Calculated properties

With r2SCAN, we obtain for NiLaSi3 (Cmmm) an energy above hull of 32 meV/atom, a cohesive energy of 5.15 eV/atom, a states at Fermi level of 0.27 per eV per atom, an unenhanced Sommerfeld coefficient of 3.25 mJ/(mol K²) and a density of 5.24 g/cm³.
With LDA, we obtain for rock-salt silver(I) bromide (AgBr) (Fm-3m) a mean linear thermal expansion coefficient at 300 K of 22.59 10⁻⁶/K, a mean Grüneisen parameter at 300 K of 2.307, a heat capacity at constant pressure at 300 K of 51.38 J/(mol K) and an entropy at 298.15 K of 99.10 J/(mol K). When it is measured, the linear thermal expansion coefficient is 34.7 10⁻⁶/K (313 K), the Grüneisen parameter is 2.28 (derived from expansion, compressibility and heat capacity), the heat capacity is 52.4 J/(mol K) (298.15 K, evaluated compilation) and the standard entropy is 107.1 J/(mol K) (bromargyrite, 298 K).
With r2SCAN, we obtain for Al9Zn3S16 (R3m) an energy above hull of 31 meV/atom, a cohesive energy of 4.17 eV/atom, a states at Fermi level of 0.11 per eV per atom, an unenhanced Sommerfeld coefficient of 7.3 mJ/(mol K²) and a density of 3.14 g/cm³.
Calculations on Pt2NiHf3 (Cmcm) with r²SCAN, harmonic yield a ratio of the lowest phonon gap's upper edge to its lower (1 if there is no gap) by r2SCAN of 1.1, a zero-point energy by r2SCAN of 22.9 meV per atom and a vibrational entropy at 298 K by r2SCAN of 240.6 J/(mol K).
With PBEsol+DMFT, we obtain for CuPt4CoRu2 (P4/mmm) (ε_biax = -1.5% in the (001) plane, all other strains zero) an electronic heat capacity coefficient γ of 74.048 mJ/(mol K²).
With r2SCAN, we obtain for BaNiSbH2 (P63/mmc) an energy above hull of 0.0 meV/atom, a cohesive energy of 3.36 eV/atom, a states at Fermi level of 0.32 per eV per atom, an unenhanced Sommerfeld coefficient of 3.80 mJ/(mol K²), a density of 6.17 g/cm³ and a formation energy with spin-orbit coupling of -0.580 eV/atom.
Calculations on Nb3B2 (P4/mbm) (element: Nb) with r²SCAN, harmonic yield a ratio of the lowest phonon gap's upper edge to its lower (1 if there is no gap) by r2SCAN of 1.6, a zero-point energy by r2SCAN of 64.2 meV per atom, a vibrational entropy at 298 K by r2SCAN of 90.5 J/(mol K), a mean frequency of Nb's vibrations by r2SCAN of 225 cm⁻¹, a mean force constant of Nb by r2SCAN of 295 N/m and a root-mean-square displacement of Nb along one axis at 0 K by r2SCAN of 0.0294 Å.
Calculations on Zr2Hf3Sc (P-62m) with r2SCAN yield an energy above hull of 13 meV/atom, a cohesive energy of 5.75 eV/atom, a states at Fermi level of 0.61 per eV per atom, an unenhanced Sommerfeld coefficient of 8.64 mJ/(mol K²), a density of 9.21 g/cm³ and a formation energy with spin-orbit coupling of -0.008 eV/atom.
With r²SCAN+rVV10, we obtain for NpAuLiTe3 (Cmcm) an energy above hull of 83 meV/atom, a cohesive energy of 3.81 eV/atom, a states at Fermi level of 0.34 per eV per atom, an unenhanced Sommerfeld coefficient of 4.86 mJ/(mol K²), a density of 7.90 g/cm³ and a formation energy with spin-orbit coupling of -0.819 eV/atom.
Calculations on SnRu4N2O (P-6m2) with PBEsol+DMFT yield an electronic heat capacity coefficient γ of 19.160 mJ/(mol K²).
With r2SCAN, we obtain for RaPt2O6 (P-31m) an energy above hull of 18 meV/atom, a cohesive energy of 4.44 eV/atom, a states at Fermi level of 0.09 per eV per atom, an unenhanced Sommerfeld coefficient of 1.89 mJ/(mol K²), a density of 8.28 g/cm³ and a formation energy with spin-orbit coupling of -1.153 eV/atom.
Calculations on ZnNi2Hf (Fm-3m) with r2SCAN yield an energy above hull of 18 meV/atom, a cohesive energy of 4.70 eV/atom, a states at Fermi level of 0.58 per eV per atom, an unenhanced Sommerfeld coefficient of 5.44 mJ/(mol K²), a density of 11.06 g/cm³ and a formation energy with spin-orbit coupling of -0.422 eV/atom.
Calculations on Cr3Si-type Nb3Sb (at 8 GPa) with PET-OMAD-S (machine-learned potential) yield a lowest optical phonon at the zone centre (negative if imaginary) of 116.6 cm⁻¹, a mean linear thermal expansion coefficient at 300 K of 7.246 10⁻⁶/K, a mean Grüneisen parameter at 300 K of 1.935, a heat capacity at constant pressure at 300 K of 95.00 J/(mol K) and an entropy at 298.15 K of 123.88 J/(mol K). In experiments on Nb0.75Sb0.25 (alloy, Pm-3n) at ambient pressure, the heat capacity is 24.45 J/(mol K) (300 K, heat-pulse calorimetry).
With r2SCAN, we obtain for huanzalaite (magnesium tungsten oxide) (MgWO4) a volume at 300 K of 11.05 Å³/atom, a density at 300 K of 6.81 g/cm³, a static bulk modulus of 148 GPa, a bulk modulus at 0 K of 144 GPa, a bulk modulus at 300 K of 141 GPa and a heat capacity at constant pressure at 300 K of 109.2 J/(mol K). Experiment gives it a volume of 11.00 Å³/atom (diffraction), a density of 6.89 g/cm³, a bulk modulus of 160 GPa (wolframite, powder, high-pressure x-ray diffraction) and a heat capacity of 109 J/(mol K) (296.01 K).
With r2SCAN, we obtain for InLa5Si2 (I4/mcm) an energy above hull of 0.0 meV/atom, a cohesive energy of 4.56 eV/atom, a states at Fermi level of 0.84 per eV per atom, an unenhanced Sommerfeld coefficient of 15.92 mJ/(mol K²) and a density of 5.87 g/cm³.
With PBEsol+DMFT, we obtain for AlNiPt2 (P4/mmm) an electronic heat capacity coefficient γ of 15.684 mJ/(mol K²).